First-principles data

Ag2 In1 La1 [Fm-3m] | SCAN+rVV10 | electronic density of states near the Fermi level (within about 0.2 eV): 0.350 states/eV per atom | avg. Fermi velocity v_F: 6.997 10⁵ m/s
Ba2CeAlS5 [Cmc21] | HSE06 | theoretical band-gap energy: 2.64 eV
rhombohedral C60 polymer (C) [R-3m] | r²SCAN+rVV10 | electron mass m* in the basal (ab) plane: 1.2 m_e | electron m* (∥ c): 4.5 m_e [measured: C (bilayer graphene): electron mass 0.035 m_e (in the basal plane, cyclotron effective mass, gated bilayer on oxidised silicon, carrier density 1.5e11 to 5e12 per cm2, Shubnikov-de Haas temperature dependence); C (diamond, Fd-3m): electron mass 0.386 m_e (single crystal, conductivity, time-resolved cyclotron resonance)]
Th3P4-type La3Te4 | Eliashberg theory (on r²SCAN's linear response, with PBEsol's spin-orbit correction) | Sommerfeld coefficient γ (r2SCAN, SOC-corrected where applicable): 32.99 mJ/(mol K²) | anisotropic Migdal–Eliashberg critical temperature T_c (r²SCAN, SOC-corrected where applicable): 5.1 K | EPC constant λ: 0.92 | isotropic Eliashberg T_c (r2SCAN, SOC-corrected where applicable): 4.9 K | superconducting gap variation across the Fermi surface (r2SCAN, SOC-corrected where applicable): 20 % | London magnetic penetration depth of the defect-free crystal (r2SCAN plus any SOC correction): 138 nm
Ba1 Mg1 O7 Te2 [Ama2], temp. 600 K | r2SCAN | ω at 50% κ_ph accumulation (100 nm grains): 65 cm⁻¹ | ω at 90% κ_ph accumulation (100 nm grains): 318 cm⁻¹
C18H16BrNO4 [P21] | r²SCAN+rVV10 | number of 2p electrons per nitrogen atom in filled states: 3.2 | barycentre of the filled part of the N 2p band referenced to the valence band edge E_v: -5.66 eV | number of 4p electrons per bromine atom in filled states: 5.0 | barycentre of the filled part of the Br 4p band referenced to the valence band edge E_v: -2.30 eV
Cu1 Fe2 Pt1 [I4/mmm] | r2SCAN | Drude plasma energy ħΩ_p: 6.51 eV | Fermi velocity v_F (rms): 6.01 ×10⁵ m/s | electrical resistivity times electron MFP: 8.62 ×10⁻¹⁶ Ω m² | lowest free-carrier plasma energy: 6.44 eV | largest principal value of ω_p: 6.64 eV | best-axis ρλ: 8.45 ×10⁻¹⁶ Ω m²
TiMnFePt [F-43m], +2.25% biaxial strain in the (001) plane | rVV10 | electronic density of states near the Fermi level (within about 0.2 eV): 0.476 states/eV per atom | avg. Fermi velocity v_F: 2.959 10⁵ m/s | spin polarisation near the Fermi level: 46.01 % | max. atomic spin moment m_s: 3.388 μB | magnetocrystalline anisotropy energy (MAE, easy axis positive): -0.074 meV/atom | magnetocrystalline anisotropy constant K (K > 0 for an easy axis): -0.816 MJ/m³
La1 Sn2 [I41/amd] | HSE06 (remark: without LO-TO splitting) | maximum zone-center phonon frequency (no LO-TO splitting): 174 cm⁻¹
ThPt2B2C [I4/mmm] | r2SCAN (remark: metallic, and in good metals electrons carry most of the heat) | bulk/shear modulus ratio: 2.28 | longitudinal speed of sound: 5.17 km/s | transverse elastic wave velocity v_t: 2.72 km/s | mean sound velocity v_m: 3.04 km/s | characteristic Debye temperature Θ: 382 K | minimum phonon thermal conductivity: 1.1 W m⁻¹ K⁻¹ [measured: Debye temperature 330 K (calorimetric, low-temperature normal-state specific heat)]
Mg1 Sr6 Zn2 [Immm] | r2SCAN | hydrostatic bulk modulus: 18.1 GPa
C12H11NO3 [P-1] | r²SCAN+rVV10 shifted to the HSE06 gap | long-wavelength index of refraction: 1.83 | ε_inf: 3.36 | index of refraction n for 589 nm light: 1.90 | long-wavelength birefringence: 0.499 | birefringence at 589 nm: 0.599 | reciprocal dispersive power: 15